DFT results

inverse spinel Mg2SnO4 [Imma] was studied in r²SCAN, where its constant-volume heat capacity at 50 K equals 9.8 J/(mol K), its constant-volume heat capacity at 100 K equals 37.8 J/(mol K), its constant-volume heat capacity at 200 K equals 96.6 J/(mol K), its constant-volume heat capacity at 298 K equals 128.8 J/(mol K), its constant-volume heat capacity at 600 K equals 161.0 J/(mol K) and its constant-volume heat capacity at 1000 K equals 169.4 J/(mol K). Within PBEsol+DMFT, Ti₅Se₄ [#87] is found to have an electronic specific heat coefficient of 22.644 mJ/(mol K²). Ca₃Ce₂PaN₆ [#12] was studied in r²SCAN, where its energy above the ground-state hull equals 9 meV per atom, its cohesive energy per atom equals 5.73 eV atom⁻¹, its density of states at the Fermi energy equals 0.55 per eV per atom, its bare electronic specific heat coefficient γ equals 15.5 mJ/(mol K²), its ρ_calc equals 6.26 g/cc and its E_form (SOC) equals -1.630 eV atom⁻¹. SrZr4(AsO4)6 [R-3] was studied in r²SCAN, where its vibrational entropy S_vib at T = 50 K equals 74 J/(mol K), its vibrational entropy S_vib at T = 100 K equals 214 J/(mol K), its vibrational entropy S_vib at T = 200 K equals 494 J/(mol K), its vibrational entropy S_vib at T = 298 K equals 724 J/(mol K), its vibrational entropy S_vib at T = 600 K equals 1225 J/(mol K) and its vibrational entropy S_vib at T = 1000 K equals 1645 J/(mol K). Experimentally, NbS2 (P63/mmc) has a Sommerfeld coefficient of 18.39 mJ/(mol K²) (below 10 K, from the heat capacity, on a polycrystal). niobium disulphide (NbS2) [#166] (under uniaxial strain of -3% in the [112̄0] direction) was studied in PBEsol+DMFT, where its electronic specific heat coefficient equals 4.767 mJ/(mol K²). SrNi₃P₃ [#223] was studied in r²SCAN, where its energy above the ground-state hull equals 97 meV per atom, its cohesive energy per atom equals 4.38 eV atom⁻¹, its density of states at the Fermi energy equals 0.60 per eV per atom, its bare electronic specific heat coefficient γ equals 9.87 mJ/(mol K²) and its ρ_calc equals 5.04 g/cc. Sc₅Co₄Ga [#123] was studied in PBEsol+DMFT, where its electronic specific heat coefficient equals 24.17 mJ/(mol K²). TiTa₄ [#166] was studied in PBEsol+DMFT, where its electronic specific heat coefficient equals 18.780 mJ/(mol K²). Y3Zn2Ga9 [Immm] was studied in r²SCAN, where its energy above the ground-state hull equals 26 meV per atom, its cohesive energy per atom equals 3.42 eV atom⁻¹, its density of states at the Fermi energy equals 0.23 per eV per atom, its bare electronic specific heat coefficient γ equals 7.6 mJ/(mol K²) and its ρ_calc equals 6.61 g/cc. Within r²SCAN, ordered SrMg₀.₅Zn₀.₅ [#123] is found to have an energy above the ground-state hull of 39 meV per atom, a cohesive energy per atom of 1.80 eV atom⁻¹, a density of states at the Fermi energy of 0.77 per eV per atom, a bare electronic specific heat coefficient γ of 3.62 mJ/(mol K²) and a ρ_calc of 3.34 g/cc. Ba₂InGaS₅ [#36] was studied in r2SCAN+rVV10, where its vibrational entropy S_vib at T = 50 K equals 43.2 J/(mol K), its vibrational entropy S_vib at T = 100 K equals 114.3 J/(mol K), its vibrational entropy S_vib at T = 200 K equals 231.3 J/(mol K), its vibrational entropy S_vib at T = 298 K equals 311.4 J/(mol K), its vibrational entropy S_vib at T = 600 K equals 462.6 J/(mol K) and its vibrational entropy S_vib at T = 1000 K equals 576.0 J/(mol K). Within r²SCAN, YMnCo [Imma] is found to have an energy above the ground-state hull of 76 meV per atom, a cohesive energy per atom of 4.10 eV atom⁻¹, a density of states at the Fermi energy of 0.65 per eV per atom, a bare electronic specific heat coefficient γ of 4.62 mJ/(mol K²) and a ρ_calc of 6.58 g/cc. Within r²SCAN, Sc6Zn5Ga [Cmmm] is found to have an energy above the ground-state hull of 0.0 meV per atom, a cohesive energy per atom of 3.32 eV atom⁻¹, a density of states at the Fermi energy of 0.75 per eV per atom, a bare electronic specific heat coefficient γ of 21.1 mJ/(mol K²) and a ρ_calc of 4.99 g/cc. Ce₈CoGa₃ [#186] was studied in r²SCAN, where its energy above the ground-state hull equals 31 meV per atom, its cohesive energy per atom equals 4.09 eV atom⁻¹, its density of states at the Fermi energy equals 1.38 per eV per atom, its bare electronic specific heat coefficient γ equals 39.0 mJ/(mol K²) and its ρ_calc equals 7.72 g/cc. NbFeIrPt [I-4m2] was studied in r²SCAN, where its energy above the ground-state hull equals 9 meV per atom, its cohesive energy per atom equals 6.51 eV atom⁻¹, its density of states at the Fermi energy equals 0.51 per eV per atom, its bare electronic specific heat coefficient γ equals 4.84 mJ/(mol K²), its ρ_calc equals 15.07 g/cc and its E_form (SOC) equals -0.529 eV atom⁻¹. ordered TiBr₁.₅Cl₀.₅I [#6] was studied in PBEsol+DMFT (remark: doubtful: the cells may differ in a second way, such as a distortion that only some of them made, so their differences needn't come from the stated change), where its electronic specific heat coefficient equals 22.032 mJ/(mol K²).